Simulation summary

BSCCO-2223 (Sr2Ca2Bi2Cu3O10)
functional: hybrid DFT (HSE06)
calculated band gap: 0.00 eV

Al3 N4 Y1 in Cm
functional: DFT (r2SCAN)
averaged Y self-IFC: 363 N/m
averaged Al self-IFC: 279 N/m
averaged N self-IFC: 276 N/m

Fe2 Ir1 Zn1 in P4/mmm
functional: r²SCAN + spin-orbit coupling
Fe orbital moment for magnetization along the c axis: 0.078 μB

ordered Cs0.5Rb0.5CaBi in P4mm
functional: DFT (PBEsol)
enthalpy of formation: -0.74 eV/atom

Eu2Y3S6 in C2/m
functional: DFT (r2SCAN)
enthalpy of formation: -2.42 eV/atom

CsEu2I5 in P21/c
functional: r²SCAN+rVV10
calculated band gap: 1.46 eV

K2 Np1 S3 in C2/m
functional: hybrid DFT (HSE06)
calculated band gap: 2.61 eV

HfN(100) on YVO4(110)
functional: r²SCAN+rVV10
remark: this method failed a lab check: work of separation
work per unit area to separate the interface into two free surfaces: 1.68 J/m2

Mg2GaAl2 in P2/m
functional: r²SCAN+rVV10
density of states within about 0.2 eV of the Fermi energy: 0.364 states/eV per atom

CuNbO3 in C2/m, -1% biaxial strain in the (001) plane
functional: GW (G₀W₀@r²SCAN)
calculated smallest direct gap: 2.483 eV
measured: unstrained CuNbO3 (C2/m): smallest direct gap = 2.09 eV (powder, diffuse reflectance)

AgMnO4 (silver(I) permanganate) in P21/c, F dopant on an O site (F_O), Wyckoff 4e, x = 0.23, y = 0.56, z = 0.48, equilibrated with the competing phases the compound would decompose into
functional: r²SCAN with HSE06 band edges
defect formation energy of the 0 charge state for EF at the valence band edge: 0.63 eV
defect formation energy of the -1 charge state for EF at the valence band edge: 1.75 eV

Mn2 O3 Ra1 in Immm
functional: hybrid DFT (HSE06)
maximum absolute local magnetic moment on Mn (atomic-sphere integration): 4.07 μB

Ni1 O10 P2 V2 in P21/c
functional: r²SCAN+U
remark: without LO-TO splitting
highest Γ-point phonon frequency: 1167 1/cm

P6/mmm ZrB2(11-20) on Pca21 HfO2(100)
functional: r²SCAN+rVV10
minimum distance across the interface d_min: 2.03 Å
interfacial dipole energy: -0.84 eV

Br8 Fe2 Tc1 in C2/m
functional: r²SCAN+U+rVV10 shifted to the HSE06 gap
long-wavelength limit of the optical refractive index n∞: 2.27
high-frequency dielectric constant: 5.14
n at 589 nm: 2.55
static electronic birefringence: 0.248
birefringence at a wavelength of 589 nm: 0.907
optical absorption edge at 1 μm⁻¹ (direct transitions only): 1.73 eV

Fe1 Ni2 P1 in Pnma
functional: DFT (r2SCAN)
electronic density of states at the Fermi level N(EF): 0.41 per eV per atom

Fr1 Lu1 Se2 in P63/mmc
functional: DFT (r2SCAN)
me*: 0.44 m0

In1 Rh1 Y1 in Pnma
functional: DFT (r2SCAN)
absorptive part of the interband relative permittivity at 3 eV: 13
absorptive part of the interband relative permittivity at 5 eV: 6.4

Pb7 S6 Se2 Sn1 in P-1, Bi dopant on a Pb site (Bi_Pb) (next to 5 S and 1 Se), site fraction 1/14
functional: DFT (PBEsol)
ΔE_sub: 0.72 eV

Cu4 K1 Se3 in P4/mmm
functional: DFT (r2SCAN)
Drude plasma energy ħΩ_p: 2.26 eV
rms Fermi velocity ⟨v_F²⟩^(1/2): 3.18 ×10⁵ m/s
resistivity–mean free path product (ρλ): 32.2 ×10⁻¹⁶ Ω m²
ħω_p,min: 1.26 eV
maximum plasma frequency: 2.62 eV
ρλ along the most favorable axis: 23.8 ×10⁻¹⁶ Ω m²

B1 O8 P1 Th2 in P21/c
functional: DFT (r2SCAN)
bulk modulus B0: 149 GPa

Ga2 Ta3 in P4/mbm
functional: DFT (r2SCAN)
net magnetization: 0.00 μ_B/atom

F2 K5 O4 Sb1 in Amm2
functional: r²SCAN + spin-orbit coupling
valence-band spin splitting: 0.00 meV
conduction band spin-splitting energy: 0.00 meV

Co1 Pt3 in Cmmm
functional: r²SCAN + spin-orbit coupling
magnetocrystalline anisotropy constant: 1.56 MJ/m³
magnetic anisotropy energy (MAE): 0.57 meV per magnetic atom
μ₀H_a: 6.4 T
magnetic hardness parameter κ: 2.29
theoretical maximum energy product: 74 kJ/m³
spin magnetisation: 0.61 T
measured: Co0.25Pt0.75 (alloy, disordered fcc, Fm-3m): magnetic anisotropy constant = 0.25 MJ/m³ (perpendicular anisotropy energy, (111)-textured 200 Å-class film grown at 200 °C on Pt underlayer); Co1 Pt3 (Pm-3m): saturation magnetisation = 0.377 T